Simulation summary

- Y2S3 (#167): SCAN volume 25.3 Å³ per atom [experimental value: Y2S3 (P21/m): volume 23.57 Å³/atom (293 K, diffraction)]
- Cd2HgSe2Te (Imm2): DFT-r2SCAN computed band gap 0.31 eV
- Rb3PaU2Se6 (#12): r2SCAN+rVV10 volume 31.2 Å³ per atom
- CaCoGe3 (#107): DFT-r2SCAN bulk modulus 92 GPa
- Ta3AsP6O24 (#146): DFT-r2SCAN field gradient Vzz (As) -2.18 ×10²¹ V/m², field gradient's asymmetry (As) 0.00, quadrupole coupling size (As) 16.4 MHz, highest NQR line (As) 8.21 MHz
- Fm-3m SrTe(100) on P42/mnm SnO2(100): r2SCAN+rVV10 with HSE06 band edges valence offset (film less substrate) 2.56 eV, conduction offset (film less substrate) 1.91 eV
- Rb6I5Br (#12): r2SCAN+rVV10 mean Bader charge (Rb) 0.83 e, mean Bader charge (I) -0.82 e, mean Bader charge (Br) -0.85 e
- NaCaTiCl6 (#15): r2SCAN+U+rVV10 energy above hull 6 meV/atom, density 2.39 g/cm³
- Mg6ZnCoO8 (#123): DFT-HSE06 computed band gap 4.44 eV
- CeNdO2Cl2 (#99): r2SCAN+U energy of formation -3.47 eV per atom
- Sc2AgZn (#225): DFT-r2SCAN absorption of a small sphere in water (400 to 700 nm) 22 μm²/μm³, absorption of a small sphere in water (700 to 1350 nm) 11 μm²/μm³
- YSc2InN4 (Pmmm), Ga substituting for In, 1 in 4: DFT-r2SCAN lattice constant a 3.274 Å, lattice constant b 4.687 Å, lattice constant c 6.477 Å, mean distance from the doped site to its 6 nearest neighbours 2.228 Å, change in volume per atom -1.580 %
- FeAl (Imma): DFT-PBEsol lowest optical phonon at the zone centre (negative if imaginary) 175.5 cm⁻¹
- NpSe4Cl6 (#2): DFT-HSE06 computed band gap 1.88 eV
- MnScF5 (#15): DFT-HSE06 computed band gap 5.85 eV
- Sc2NiCuGa4 (#38): DFT-r2SCAN energy of formation -0.61 eV per atom
- K2TeO4 (#139): DFT (LDA) energy of formation -1.75 eV per atom
- LaFeTeO6 (P-31c), at 300 K: r2SCAN+U frequency below which heat is carried (50%) 63 cm-1, frequency below which heat is carried (90%) 213 cm-1
- C8H6N6O5 (P-1): r2SCAN+rVV10 elastic constant (C11) 20.9 GPa, elastic constant (C12) 6.8 GPa, elastic constant (C13) 12.2 GPa, elastic constant (C22) 36.2 GPa, elastic constant (C23) 11.7 GPa, elastic constant (C33) 15.7 GPa
- Fe3Al2Si3O12 (Ia-3d): HSEsol energy of formation -2.64 eV per atom [experimental value: formation enthalpy -1267.2 kcal/mol (almandine)]
- cubic La2O3 (#206): DFT-r2SCAN density 5.87 g/cm³, energy above competing phases -446 meV/atom, cohesive energy 6.96 eV/atom [experimental value: density 5.898 g/cm³ (cubic); La2O3 (P-3m1): cohesive energy 7.03 eV per atom (with the zero-point motion left in, extrapolated to 0 K, from enthalpies of formation and atomisation)]
- CoTiTeO6 (#163): r2SCAN+U mean on site force constant (Co) 111 N/m, mean on site force constant (Ti) 345 N/m, mean on site force constant (Te) 728 N/m, mean on site force constant (O) 235 N/m
- ErMoO4F (#14), Mg(Er): r2SCAN with HSE06 band edges (remark: further charges may be stable; 4f levels left out) transition level above valence band (0/-1) 1.48 eV, transition level below conduction band (0/-1) 3.76 eV
- RhTeCl (#12): HSE06+SOC undoped Seebeck coefficient (best conducting, 900 K) -557 μV/K, undoped Seebeck coefficient (second, 900 K) -616 μV/K, undoped Seebeck coefficient (third, 900 K) -304 μV/K
- CsBeUN3 (#11): DFT-r2SCAN nearest neighbours (Be–N) 1.67 Å, nearest neighbours (U–N) 2.11 Å, nearest neighbours (Cs–N) 3.20 Å
- Mn5Ni (#38): DFT-r2SCAN net moment 0.00 μB per atom
- Ba8Sb5H (#82): r2SCAN+rVV10 field gradient Vzz (H) -0.029 ×10²¹ V/m², field gradient's asymmetry (H) 0.00, quadrupole coupling size (H) 0.0020 MHz, highest NQR line (H) 0.0015 MHz
- Sr4O(SeO3)Se2 (#6), Cl(O), 1b position, fractional coordinates 0.67, 0.5, 0.33, optimal growth conditions for forming the defect: r2SCAN with HSE06 band edges formation energy with Fermi level at valence band top (charge +1) -0.14 eV, formation energy with Fermi level at valence band top (charge -1) 4.13 eV
- TlPuBr6 (#148): DFT-HSE06 computed band gap 1.44 eV
- Ti2Mo (#12): DFT-r2SCAN width of hyperbolic range 0.00 eV, mean interband ε2 from 800 to 2500 nm 50
- La4PdGe2 (#122): DFT-r2SCAN electrons per atom (filled shells, La 5d) 2.0, band centre from the Fermi level (filled shells, La 5d) -1.82 eV, electrons per atom (filled shells, La 4f) 0.2, band centre from the Fermi level (filled shells, La 4f) -1.51 eV, electrons per atom (filled shells, Pd 4d) 9.2, band centre from the Fermi level (filled shells, Pd 4d) -3.41 eV
- Hf5Ni (#123): DFT-r2SCAN volume 20.1 Å³ per atom